DFT results

a bilayer with PtO₂ on top of SnS₂ was studied in HSE06 with r²SCAN's spin-orbit shift, where its computed Eg(SnS₂) equals 2.46 eV and its computed Eg(PtO₂) equals 3.43 eV. Pt₂Nb₃ (P6₃/mmc) was studied in revTPSS, where its DOS within ~0.2 eV of EF equals 0.897 states/eV per atom. Within hybrid DFT (HSE06), RuMgLaBaO₆ (I4̄) is found to have a computed Eg^dir of 2.59 eV. Within hybrid DFT (HSE06), a Ti atom occupying a Zr site (TiZr) in amorphous Zr₁₈.₁₈Al₁₈.₁₈O₆₃.₆₄ (site average) (remark: this method missed its lab check; a learned potential made the glass; only 3 of 6 sites gave a value) is found to have a vertical defect level above Ev, charge state +1 to 0 of 2.75 eV, an EC − Et, vertical transition +1 → 0 of 2.72 eV, a vertical defect level above Ev, charge state -2 to -1 of 3.90 eV and an EC − Et, vertical transition -2 → -1 of 1.42 eV. Ru₂Bi₄O₁₁ (P1̄) was studied in hybrid DFT (HSE06), where its computed Eg^dir equals 1.37 eV. PtCoMg₄La₂ (Amm2) was studied in DFT (r2SCAN), where its magnetic Curie temperature equals 198 K, its T_MFA equals 287 K, its Curie–Weiss temperature equals 287 K and its spin-wave bandwidth equals 190 meV. Within DFT (r2SCAN), the (100) facet of bismuth dioxide (BiO₂) (C2/c) is found to have a surface energy of 0.67 J m⁻². Co₂MnB₄ (Immm) was studied in DFT (r2SCAN), where its maximum atomic magnetic moment μ_max equals 2.41 μB, its magnetic polarization J equals 0.00 T, its modulus of the electron spin polarization P(EF) equals 0.00 % and its energetic preference for ferromagnetism over the lowest-lying alternative ordering equals -82 meV per magnetic atom. Within DFT (r2SCAN), tetragonal barium molybdate is found to have a bulk modulus B of 63 GPa. Experiment gives it a bulk modulus of 56 GPa (scheelite, high-pressure synchrotron powder X-ray diffraction). Within DFT (LDA), Mn₂SeSO₈ (Amm2) is found to have a computed band gap of 0.86 eV. Within r²SCAN+U, Cu₂O₅Se (C2/c) is found to have a computed band gap of 1.71 eV. Within r²SCAN+rVV10, AgRbIBr₆ (Imm2) is found to have a mdh* of 6.3 m_0, a 300 K effective density of valence-band states NV of 4e+20 cm^-3 and a valence-band separation Ev1 − Ev2 within the VBM spin channel of 0.39 eV. Within DD-RSH-CAM, interstitial Al (Alᵢ) in cubic aluminum phosphide is found to have a (3+/2+) level relative to the valence band maximum of 0.98 eV, a (3+/2+) level's depth below the conduction band minimum of 1.53 eV, a (2+/+) level relative to the valence band maximum of 1.94 eV, a (2+/+) level's depth below the conduction band minimum of 0.57 eV, a (+/0) level relative to the valence band maximum of 2.45 eV and a (+/0) level's depth below the conduction band minimum of 0.05 eV. MgCaPH (R3̄m) (+2% (112̄0) biaxial strain) was studied in HSE03, where its min. optical phonon freq. at Γ (imag. as negative) equals 113.0 1/cm. Within r²SCAN+rVV10, the interface between Sb(0001) and Al-terminated 211 MAX-type Nb₂AlC(0001) is found to have a film–substrate separation of 2.44 Å. Within perturbation theory (r²SCAN), Y₂O₄ (C2/m) is found to have a clamped-ion permittivity ε∞ used for AMSET transport calculations of 3.9. TiGeWO₆ (Cc) was studied in r²SCANh, where its computed band gap equals 1.73 eV. VCrLi₂O₄ (C2/m) (at 600 kelvin) was studied in r²SCAN+U, where its 50% quantile of the κL-weighted phonon frequency distribution equals 141 1/cm and its 90% quantile of the κL-weighted phonon frequency distribution equals 432 1/cm. silicon carbide (SiC) (P3̄m1) was studied in hybrid DFT (HSE06) (remark: doubtful), where its computed band gap equals 2.08 eV. Measurements on SiC (phase not stated) find a band gap of 2.9 eV. Within hybrid DFT (HSE06), a Si vacancy neighboring an O vacancy (VSi–VO) in low quartz (silica) (remark: v_O–v_Si(-4) may not be converged) is found to have a metastable (3-/4-) level relative to the valence band maximum of 7.59 eV and a metastable (3-/4-) level's depth below the conduction band minimum of 0.19 eV. CrVO4-type InPO4 (Cmcm) was studied in DFT (r2SCAN), where its energy above the hull (EAH) equals 0.0 meV per atom, its cohesive energy (E_coh) equals 5.11 eV/atom and its crystal density equals 4.78 g/cm3. Experimentally, InPO4 (Cmcm) has a density of 4.9 g/cm³. Kr (Fm-3m) (at 1.5 GPa) was studied in DFT (LDA), where its V/N equals 33.0 Å³/atom. Within DFT (r2SCAN), Ta₂SrSi₄O₁₄ (Amm2) is found to have a V/N of 15.5 Å³/atom. Within r²SCAN+rVV10, CsLaSn2Br8 (P-1) is found to have a zz component of the Cs electric-field-gradient tensor in its principal axis system of -8.29 ×10²¹ V/m², an EFG asymmetry (Cs) of 0.90, an unsigned quadrupole coupling constant (QCC) of Cs of 0.687 MHz, a Cs NQR frequency ν_NQR (highest line) of 0.134 MHz, a zz component of the La electric-field-gradient tensor in its principal axis system of 6.07 ×10²¹ V/m² and an EFG asymmetry (La) of 0.16. Within DFT (r2SCAN), InYLa₄ (P2₁/m) is found to have a stiffness matrix element C11 of 58.2 GPa, a stiffness matrix element C12 of 22.7 GPa, a stiffness matrix element C13 of 20.9 GPa, a stiffness matrix element C22 of 55.8 GPa, a stiffness matrix element C23 of 18.7 GPa and a stiffness matrix element C33 of 62.9 GPa. beta-mercuric chromate was studied in DFT (r2SCAN), where its conduction-band effective mass equals 1.60 m_0. Within r²SCAN+U, Ba3MnGe2O8 (P-3m1) is found to have a computed band gap of 3.57 eV. chalcopyrite copper gallium sulfide was studied in r²SCAN shifted to the HSE06 gap, where its computed blueshift of the absorption onset from the bandgap equals 0.12 eV, its threshold energy for direct absorption of 10 per micrometer equals 3.27 eV, its direct contribution to the absorption coefficient at 589 nm equals 0.00 per μm and its theoretical maximum power conversion efficiency of a 0.5 μm thick solar cell from direct absorption equals 16.9 %. Li2RaGeSe4 (I-42m) (-0.8% uniaxial strain along [100]) was studied in DFT (r2SCAN), where its conduction-band effective mass equals 0.42 m_0. Sn₄S₅ (I4/m) was studied in r²SCAN+rVV10, where its interband contribution to ε2 at 0.5 eV equals 28, its interband contribution to ε2 at 0.75 eV equals 16, its interband contribution to ε2 at 1 eV equals 10, its interband contribution to ε2 at 1.25 eV equals 4.8, its interband contribution to ε2 at 1.5 eV equals 3.6 and its interband contribution to ε2 at 2 eV equals 4.9. Sc2Ti4Cu3N3 (C2/c) was studied in DFT (r2SCAN), where its N(EF) equals 0.65 per eV per atom. Na3SmDy2S6 (C2/m) was studied in DFT (r2SCAN), where its V/N equals 22.9 Å³/atom.